{"formula": "Ca2 La2 N3", "sg": "C2/m", "xc": "r2SCAN", "fractional change in magnetic moment per fractional change in volume": -0.11, "inverse volume compressibility [GPa]": 73.8}
{"formula": "F6 K1 Tl1 Zr1", "sg": "P3̄1c", "xc": "r2SCAN", "potassium 3p occupation number per atom": 6.0, "occupied K 3p band center relative to the valence band maximum [eV]": -10.53, "thallium 6s occupation number per atom": 1.9, "occupied Tl 6s band center relative to the valence band maximum [eV]": -1.43, "thallium 6p occupation number per atom": 0.3, "occupied Tl 6p band center relative to the valence band maximum [eV]": -2.91}
{"formula": "NaCl-type ScBi", "case": "positive charge carriers (holes)", "xc": "r2SCAN + SOC", "remark": "The undoped crystal's own electrons and holes change the coefficient by 10 μV/K or more up to 10²¹ per cm³ at 300 K, up to 10²¹ at 600 K and up to 10²¹ at 900 K, and the second set's often at heavier doping and lower temperature too. Those values, of which some even have their sign reversed, hang on the overlap, and on giving electrons and holes the same relaxation time. r2SCAN can close a real gap. HSE06 gives these bands no gap", "Seebeck coefficient (1e+18 cm⁻³ doping, 300 K) [uV/K]": -6, "Seebeck coefficient (1e+19 cm⁻³ doping, 300 K) [uV/K]": -6, "Seebeck coefficient (1e+20 cm⁻³ doping, 300 K) [uV/K]": -5, "Seebeck coefficient (1e+21 cm⁻³ doping, 300 K) [uV/K]": -3}
{"formula": "orthorhombic BaSiN₂ (010) with a cubic CaF₂ (110) overlayer", "xc": "r2SCAN+rVV10 with HSE06 band edges", "valence band offset (CaF₂ relative to BaSiN₂) [eV]": -5.78, "conduction band offset (CaF₂ relative to BaSiN₂) [eV]": -0.428}
{"formula": "As1 Pt3 Y1", "sg": "I4mm", "case": "(100) slab, film 6.0 angstroms in thickness", "xc": "HISS", "average DOS within approximately ±0.2 eV of the Fermi level [states/eV per atom]": 0.342}
{"formula": "C1 Mg1 O3", "sg": "Pnma", "xc": "r2SCAN", "carbon 2p occupation number per atom": 1.4, "occupied C 2p band center relative to the valence band maximum [eV]": -6.32, "oxygen 2p occupation number per atom": 4.9, "occupied O 2p band center relative to the valence band maximum [eV]": -3.44}
{"formula": "PaSn4S7", "sg": "Cm", "case": "119Sn Mössbauer spectrum", "xc": "r2SCAN+rVV10", "average Mössbauer isomer shift (IS) referenced to CaSnO₃ or SnO₂ [mm/s]": 3.32}
{"formula": "stannite-type Cu₂ZnSiSe₄", "xc": "r2SCAN + SOC", "remark": "The undoped crystal's own electrons and holes change the coefficient by 10 μV/K or more up to 10¹⁸ per cm³ at 900 K, and the second set's often at heavier doping and lower temperature too. Those values hang on the gap, and on giving electrons and holes the same relaxation time. r2SCAN usually makes a gap too narrow. HSE06 gives these bands a gap of 1.50 eV", "Seebeck coefficient along a at zero doping and T = 600 K [uV/K]": -453, "Seebeck coefficient along a at zero doping and T = 900 K [uV/K]": -302, "Seebeck coefficient along c at zero doping and T = 600 K [uV/K]": -437, "Seebeck coefficient along c at zero doping and T = 900 K [uV/K]": -300}
{"formula": "Ba1 Si1", "sg": "Pnma", "case": "neutral Si vacancy, 32-atom host supercell, Si-rich regime", "xc": "r2SCAN+SOC", "defect formation enthalpy ΔHf [eV]": 1.7}
{"formula": "tavorite LiCo(SO₄)F", "xc": "r2SCAN+U", "vibrational Helmholtz free energy at 50 K [meV per atom]": 84, "vibrational Helmholtz free energy at 100 K [meV per atom]": 83, "vibrational Helmholtz free energy at 200 K [meV per atom]": 75, "vibrational Helmholtz free energy at 298 K [meV per atom]": 60, "vibrational Helmholtz free energy at 600 K [meV per atom]": -19, "vibrational Helmholtz free energy at 1000 K [meV per atom]": -175}
{"formula": "NaSrZr2Zn6", "sg": "R3m", "xc": "r2SCAN+rVV10", "density [g/cc]": 5.14, "energy relative to the most stable decomposition products [meV per atom]": 67, "cohesive energy of the solid [eV per atom]": 2.76, "total density of states (TDOS) at EF [per eV per atom]": 0.44}
{"formula": "LiAgLuBiTe4", "sg": "P2/m", "xc": "LDA", "remark": "doubtful: it includes the strain energy of another functional's geometry", "energy of mixing ΔE_mix (reference states: Li₂LuBiTe₄ and Ag₂LuBiTe₄, both in space group P2/m) [meV per atom]": -15.78}
{"formula": "Co4 Fe1 Sc1", "sg": "F4̄3m", "xc": "r2SCAN", "interband ε2 at 0.5 eV": 59, "interband ε2 at 0.75 eV": 58, "interband ε2 at 1 eV": 61, "interband ε2 at 1.25 eV": 40, "interband ε2 at 1.5 eV": 40, "interband ε2 at 2 eV": 21}
{"formula": "HfCuSn", "sg": "P63mc", "case": "-2% uniaxial strain along [1-100]", "xc": "MACE-MPA-0 (machine-learned potential)", "E(ε) − E(0) [meV per atom]": 3.959, "tension-positive uniaxial stress [GPa]": -3.450}
{"formula": "Ga1 Pt4 Y2 Zn3", "sg": "P4̄m2", "xc": "r2SCAN", "modulus of rigidity [GPa]": 25.2, "E [GPa]": 71.2, "lateral contraction ratio ν": 0.41, "density [g/cc]": 11.2, "inverse volume compressibility [GPa]": 133, "universal anisotropy factor AU": 1.0}
{"formula": "Ge5 Pb4 Si1", "sg": "Cm", "case": "keeping the Sn₄SiGe₅ lattice", "xc": "HSE06", "average DOS within approximately ±0.2 eV of the Fermi level [states/eV per atom]": 0.055}
{"formula": "Ag3 Cs3 Sb2", "sg": "R3̄m", "xc": "r2SCAN+rVV10", "bulk modulus K [GPa]": 20}
{"formula": "CsMg2Hg2As3", "sg": "Pmmm", "xc": "PBEsol", "cell volume per atom [A^3/atom]": 26}
{"formula": "Cs1 F6 Li1 Rh1", "sg": "P312", "xc": "r2SCAN", "E_form [eV per atom]": -2.4}
{"formula": "C₂₄H₃₂N₂O₄", "sg": "P1̄", "xc": "r2SCAN+rVV10", "effective mass of electrons [mₑ]": 3.90}
{"formula": "LaTiGe", "sg": "P4/nmm", "xc": "r2SCAN", "bulk modulus K [GPa]": 64}
{"formula": "Ga12 Mn1 Y4", "sg": "Im3̄m", "xc": "r2SCAN", "net magnetic moment μ [Bohr magnetons per atom]": 0.1}
{"formula": "Cs1 Na1 Se3 V1", "sg": "Cmcm", "xc": "r2SCAN+rVV10", "NV (300 K) [cm^-3]": 5.1e+20, "ΔE to next VB (same spin) [eV]": 0.00, "absolute energy difference between the majority- and minority-spin VBMs [eV]": 0.22}
{"formula": "NiAs-type PtSn", "sg": "P63/mmc", "xc": "r2SCAN", "cell volume per atom [A^3/atom]": 20, "measured": "volume = 19.81 Å³/atom (diffraction)"}